| Crystal | Space group | System | Theory | Remark | Result | experiment |
|---|---|---|---|---|---|---|
| hafnium silicate | Cmmm, no. 65 | - | PBEsol | - | computed band gap 1.73 eV | HfSiO4 (amorphous): band gap = 6.0 eV |
| LiSi$_{7}$S | P-3m1, no. 164 | - | HSE06 | - | computed band gap 1.24 eV | - |
| WRuN | P4/nmm, no. 129 | - | PBEsol | without LO-TO splitting | top optical phonon 642 cm-1 | - |
| Sr$_{2}$CeTa$_{2}$N$_{6}$ | I4/mmm, no. 139 | - | r2SCAN | - | electronic permittivity 8.72; lowest optical vibration 78 cm⁻¹; highest vibration at Γ, with the longitudinal shift 875 cm⁻¹; frequency of Sr in step with its own copies 129 cm⁻¹ | - |
| niobium diantimonide | C2/m, no. 12 | - | PBEsol | - | volume 22.2 Å³/atom | volume = 22.35 Å³/atom (diffraction) |
| RbBa4Sb3O | I4/mcm | - | HSE06 | - | computed least direct gap 1.66 eV | - |
| Tl$_{5}$Se$_{2}$Cl | I4/mcm, no. 140 | - | r2SCAN+rVV10 | - | hole mass in the heaviest direction 0.32 mₑ; holes' distance to the next band at their edge 0.32 eV; electrons' least distance to the next band, among the states near their edge 0.49 eV; holes' least distance to the next band, among the states near their edge 0.27 eV; mean mass of the heavier carrier 0.27 mₑ | - |
| CaLuPd$_{2}$ | Fm-3m, no. 225 | wavelength: 633, thickness: 10 | PBEsol, for the best-conducting or the mean polarisation | - | energy of the lowest plasmon for the best-conducting or the mean polarisation 10.35 eV | - |
| Hf$_{3}$ZrS$_{5}$Se$_{3}$ | Cm, no. 8 | +1% (100) biaxial strain | r2SCAN+D3(BJ)-ATM | - | computed smallest direct gap 1.101 eV | - |
| Ta2SiTe2 | R3m | - | r2SCAN+rVV10 | - | width of the hyperbolic range of photon energy 0.10 eV; chroma C* 7; lightness L* 66; redness a* 7; yellowness b* 3; least plasma energy over polarisations 0.80 eV | - |
| BeSiO$_{3}$ | Cc, no. 9 | - | r2SCAN | - | volume 11.8 Å³/atom | - |
| Ra$_{2}$ZrSe$_{4}$ | Pnma, no. 62 | - | r2SCAN+rVV10 | - | lowest optical vibration 8 cm⁻¹; highest vibration at Γ, with the longitudinal shift 321 cm⁻¹ | - |
| LaCoSi$_{3}$ | I4mm, no. 107 | - | r2SCAN | - | density 5.60 g/cm³; energy above competing phases -8 meV/atom; cohesive energy 5.15 eV/atom; states at Fermi level 0.37 per eV per atom | - |
| Be-doped GaAs (10^18.85 cm⁻³) grown at 900 °C with an anion share of 0.54 | - | - | VASP (PBEsol with hybrid band edges) | - | log10 of the holes per cm³ 18.85; acceptor level 0.0202 eV; log10 of the compensating charge per cm³ 15.69; supersaturation -0.647 eV | - |
| PtCuBe4 | R3m | - | linear response in PBEsol | - | electron-phonon coupling λ 0.62 | - |
| Pd$_{2}$Tl$_{2}$Pb | P-3m1, no. 164 | - | r2SCAN | - | density 12.17 g/cm³; cohesive energy 3.20 eV/atom; states at Fermi level 0.366 per eV per atom | - |
| TiNiSi | F-43m | - | PET-OMAD-S (machine-learned potential) | - | longitudinal speed of sound in a polycrystal 7.293 km/s; transverse speed of sound in a polycrystal 4.256 km/s; elastic Debye temperature 582.7 K | - |
| CuAu-ordered GaAlN2 | P-4m2 | - | PBE | - | hole mass (harmonic mean over directions) 0.516 m_e | - |
| MgH2 | C2/m | - | HSE06 | - | energy of formation -0.18 eV/atom | MgH2 (P42/mnm): formation enthalpy = -75.3 kJ/mol (298.15 K) |
| kieserite-type MgSeO4·H2O | C2/c | - | r2SCAN | - | net moment 0.00 μB/atom | - |
| CaMg$_{2}$ | P6$_{3}$/mmc, no. 194 | - | PBEsol | - | lowest optical phonon at the zone centre (negative if imaginary) 92.61 cm⁻¹ | - |
| AgMg$_{2}$InS$_{4}$ | Cm, no. 8 | - | r2SCAN | - | energy of formation -1.09 eV/atom | - |
| A15 Mo$_{3}$Ga | Pm-3n, no. 223 | - | PBEsol | - | bulk modulus 249 GPa | - |
| black arsenic | - | 2D slab, 1-layer-thick film | LDA | doubtful: it relaxed to a cell whose proportions differ from the given one's by over 8% | cleavage energy 0.47 J/m2 | - |